Calculated properties

Task: estimate the r²SCAN+rVV10 result for K2Ag2MgCl6 (potassium silver magnesium chloride) in R-3m.
Answer: energy above the ground-state hull 125 meV/atom, crystal binding energy relative to isolated atoms 3.20 eV atom⁻¹ and D_calc 2.91 g/cm^3

Q: What does HSE give for SrGeIrO5 in C2/c?
A: The largest sphere-integrated Ir moment magnitude is 0.11 Bohr magnetons.

Task: estimate the DD-RSH-CAM result for Te on Bi's site in LaPdBi in F-43m (remark: further charges may be stable).
Answer: ε(+/0) − Ev 0.25 eV and Ec − ε(+/0) 0.01 eV

Q: What does r²SCAN give for CsCdGaF6 (cesium cadmium gallium fluoride) in Imma?
A: The energy above the ground-state hull is 0.0 meV/atom, the crystal binding energy relative to isolated atoms is 3.95 eV atom⁻¹ and the D_calc is 4.72 g/cm^3.

Task: estimate the HSE12s result for SrHg2Ga2 intermetallic in I4/mmm.
Answer: softest optical mode frequency at q = 0 (negative if unstable) 25.40 cm⁻¹

Q: What does BEEF-vdW give for UCu2P2O10 in C2/m (+3% biaxial strain in the (010) plane)?
A: The calculated Eg^dir is 0.899 eV.

Experimentally, SbOCl (P21/c) has a formation enthalpy of -374 kJ/mol.
Q: What does r²SCAN+rVV10 give for SbOCl in P2_1/c?
A: The enthalpy of formation is -1.34 eV atom⁻¹.

Task: estimate the r²SCAN+rVV10 with HSE06 band edges result for Mo0.25W0.75S2 on PtS2.
Answer: conduction band offset of Mo0.25W0.75S2 with respect to PtS2 0.356 eV

Q: What does r²SCAN give for the (100) surface of HfNbO3N in P21?
A: The surface formation energy is 1.46 J m-2.

Q: What does r²SCAN+rVV10 give for Sn3TeSeS in P2_1/m?
A: The C44 is 23.9 GPa, the C55 is 14.9 GPa, the C66 is 23.8 GPa, the C15 is 4.8 GPa, the C25 is -4.9 GPa and the C35 is -3.8 GPa.

Task: estimate the r²SCAN result for Ti5AgSn3 intermetallic in P6_3/mcm.
Answer: net spin moment μS from a spin-orbit calculation 2.22 μB per formula unit

Task: estimate the GGA-PBEsol result for HfIr2In intermetallic in I4/mmm.
Answer: room-temperature resistivity 7.4 micro-ohm cm

Q: What does r²SCAN+rVV10 give for Rb2Au2UTe4 (rubidium gold uranium telluride) in C2/m?
A: The principal EFG component Vzz at the Rb site is 1.11 ×10²¹ V/m², the Rb-site field-gradient asymmetry parameter is 0.65, the Rb quadrupolar coupling constant CQ (absolute value) is 3.58 MHz and the highest NQR transition frequency for Rb is 1.91 MHz.

Task: estimate the r²SCAN result for Zr2MoO4(PO4)2 in Pbcn.
Answer: electron effective mass along c 1.2 m_0, electron effective mass along b 32 m_0 and electron effective mass along a 46 m_0

Q: What does GGA-PBEsol give for PdCuIn2 intermetallic in Fm-3m?
A: The electronic density of states near the Fermi level (within about 0.2 eV) is 0.235 states/eV per atom and the Fermi velocity averaged over the Fermi surface is 11.84 10⁵ m/s.

Task: estimate the r²SCAN result for Co2Pt intermetallic in Cmcm.
Answer: magnetization 1.31 T and spin polarisation P(EF) -49 %

Q: What does GGA-PBEsol give for NbRu3Si2 (niobium ruthenium silicide) in P4/mmm?
A: The cell volume per atom is 13.3 A^3/atom.

Task: estimate the r²SCAN+rVV10 result for InTe2Se in P2_1/m (at 300 K) (remark: metallic, and in good metals electrons carry most of the heat; the lattice part leaves out scattering by electrons, so may be too high).
Answer: single-grain lattice thermal conductivity κl (a axis, 100 nm grain) 2.0 W/m·K, grain-interior phonon thermal conductivity parallel to b at 100 nm grain size 2.0 W/m·K and c-axis lattice thermal conductivity of a single 100 nm grain 0.32 W/m·K

Q: What does r²SCAN give for the 193Ir Mössbauer spectrum of Na3TiIr3S8 in R-3m?
A: The Ir Mössbauer isomer shift with respect to iridium metal is -1.00 mm/s.

Task: estimate the r²SCAN result for WRh3Ga2 in P4/mmm.
Answer: reflectivity (450 nm) 52 %, reflectivity (550 nm) 55 %, reflectivity (633 nm) 61 % and reflectivity (650 nm) 62 %

Task: estimate the r²SCAN+U result for BaMn2O4 in P21/m.
Answer: C46 -0.1 GPa

Q: What does r²SCAN+rVV10 with HSE06 band edges give for Cr replacing Ga (CrGa) in chalcopyrite-ordered Ga2SbAs?
A: The ZPL (h⁺ capture at q = -1) is 0.56 eV, the lattice reorganization energy λ (h⁺ capture, initial q = -1) is 0.08 eV, the Eem (radiative h⁺ capture, initial charge -1) is 0.49 eV and the PL band width W(300 K) for hole capture by the -1 state is 0.15 eV.

Task: estimate the r²SCAN result for BaMnRuO6 (barium manganese ruthenium oxide) in P312.
Answer: mean local plus induced spin moment per Mn atom 2.75 Bohr magnetons and mean local plus induced spin moment per Ru atom 1.75 Bohr magnetons

Task: estimate the GGA-PBEsol result for BaSrCa2Ag2 intermetallic in Amm2 (1 + 1 superlattice).
Answer: enthalpy of formation -0.14 eV atom⁻¹